- Nb6FeGa2 (space group P-62m): r²SCAN ε′(633 nm) 0.38, imaginary part of the dielectric function at 633 nm 26
- AlN (space group Fm-3m), -3% uniaxial strain along [110], other dimensions held: HSE06 calculated minimum direct band gap 7.620 eV, directional harmonic mean hole mass ⟨1/m_h*⟩⁻¹ 0.597 mₑ, elastic strain energy 16.47 meV/atom, uniaxial normal stress (compression negative) -21.99 GPa; vs observed: AlN (F-43m): smallest direct gap = 5.93 eV (film, spectroscopic ellipsometry)
- LaCu4In (space group F-43m): HSE06 calculated minimum direct band gap 0.617 eV
- Au2ZnGa3 (space group P-4m2): HSE06 (remark: doubtful: it includes the strain energy of another functional's geometry) ΔE vs. Pn-3m order 1.908 meV/atom
- (YxGd1−x)2O3 (x = 0.75) (space group Ia-3), randomly mixed alloy: r²SCAN E_mix 1.4 meV/atom, regular-solution coefficient of the mixing energy 0.019 eV per shared site, net spin magnetization 0.00 μB/atom, density ρ 5.71 g/cc, relative volume of mixing ΔV_mix/V_Vegard 0.0 %
- MgCdSe2 (space group P-4m2), electrons: r2SCAN+SOC largest ratio of power factor to scattering time at 300 K 1.7 ×10¹⁰ W/(m K² s), largest ratio of power factor to scattering time at 600 K 4.6 ×10¹⁰ W/(m K² s), largest ratio of power factor to scattering time at 900 K 8.2 ×10¹⁰ W/(m K² s)
- ScHfAu2 (space group Fm-3m): revTPSS V/N 19.0 Å³ per atom
- β-Ga2O3/β-Al1.25In0.5Ga0.25O3 heterostructure on a (−201) β-Al1.25In0.5Ga0.25O3 substrate: a dielectric-dependent hybrid+SOC E_c(β-Al1.25In0.5Ga0.25O3) - E_c(β-Ga2O3) 0.687 eV, calculated bandgap of β-Ga2O3 4.957 eV, calculated bandgap of β-Al1.25In0.5Ga0.25O3 5.589 eV
- C9H10ClNO2 (space group P-1): r2SCAN+rVV10 shifted to the HSE06 gap direct absorption onset at α = 1 μm⁻¹ 3.00 eV, calculated absorption threshold measured from the band-gap energy 0.06 eV, direct absorption onset at α = 10 μm⁻¹ 3.27 eV, direct optical absorption coefficient α at λ = 589 nm 0.00 per μm, limiting efficiency of a 0.5-micrometre-thick solar cell based on the direct absorption spectrum 4.1 %
- SrHg2In2 (space group I4/mmm), (100) surface, 9.1 Å film: PET-OMat-S (machine-learned potential) surface energy γ 0.45 J/m^2
- RbInF4·2H2O (space group C2/c): r2SCAN shifted to the HSE06 gap long-wavelength index of refraction 1.44, optical dielectric constant 2.07, refractive index at 589 nm 1.44, zero-frequency electronic birefringence Δn(0) 0.022, birefringence at 589 nm 0.022, ν_d 87
- K2NiF4-type calcium orthosilicate: MACE-MPA-0 (machine-learned potential) (remark: without LO-TO splitting) top zone-centre optical mode 688 cm⁻¹